Simulation summary

Crystal & Symmetry & Case & Method & Result & experimental value \\
\hline
hexagonal CaPdAs & P-6m2 & - & PBEsol, quasi-harmonic to first order, at constant pressure & PBEsol specific heat at constant pressure at 300 K 73.5 J/(mol K) & - \\
rock-salt PbSe & Fm-3m & at 4 GPa & GGA-PBEsol & average linear thermal expansion coefficient at 300 K 11.48 10⁻⁶/K; mode-averaged Grüneisen parameter at T = 300 K 1.614; constant-pressure heat capacity (Cp) at 300 K 49.70 J/(mol K); entropy at 298.15 K 94.50 J/(mol K) & PbSe (Fm-3m) at ambient pressure: linear thermal expansion coefficient = 19.5 10⁻⁶/K (298 K), Grüneisen parameter = 2 (powder, 298 K, thermodynamic), heat capacity = 50.2 J/(mol K); PbSe (cubic, Fm-3m) at ambient pressure: standard entropy = 103 J/(mol K) \\
tetragonal SmZn2Ge2 & I4/mmm & - & a learned potential, quasi-harmonic to first order, at constant pressure, on a structure that the potential relaxed and DFT didn't & constant-pressure heat capacity at 300 K from a machine-learning potential 124.0 J/(mol K) & - \\
B2 HfRu & Pm-3m & - & PET-OMAD-S (machine-learned potential) & average linear thermal expansion coefficient at 300 K 6.734 10⁻⁶/K; mode-averaged Grüneisen parameter at T = 300 K 1.659; constant-pressure heat capacity (Cp) at 300 K 47.98 J/(mol K); entropy at 298.15 K 68.00 J/(mol K) & - \\
cubic LuN & Fm-3m & - & PET-OMAD-S (machine-learned potential) & average linear thermal expansion coefficient at 300 K 19.98 10⁻⁶/K; mode-averaged Grüneisen parameter at T = 300 K 3.403; constant-pressure heat capacity (Cp) at 300 K 43.92 J/(mol K); entropy at 298.15 K 49.04 J/(mol K) & - \\
CuAu-ordered Ga2AsP & - & - & PET-OMAD-S (machine-learned potential) & lowest Γ-point phonon frequency excluding acoustic modes (imaginary reported as negative) 83.12 cm^-1; average linear thermal expansion coefficient at 300 K 4.666 10⁻⁶/K; linear thermal expansion coefficient perpendicular to the c axis at 300 K 7.976 10⁻⁶/K; α_c at 300 K -1.952 10⁻⁶/K; mode-averaged Grüneisen parameter at T = 300 K 0.567; constant-pressure heat capacity (Cp) at 300 K 90.92 J/(mol K) & GaP0.5As0.5 (alloy, F-43m): linear thermal expansion coefficient = 5.91 10⁻⁶/K (lattice constant measurements) \\
cubic Ti2WAl & Fm-3m & - & a learned potential, harmonic, at constant volume, on a structure that the potential relaxed and DFT didn't & harmonic phonon heat capacity at 298 K calculated with a machine-learned potential 90.0 J/(mol K) & - \\
Li2GeN2 & P-3m1 & - & PBEsol, harmonic, at constant volume & vibrational heat capacity at 298 K from PBEsol harmonic phonon calculations 86.5 J/(mol K) & - \\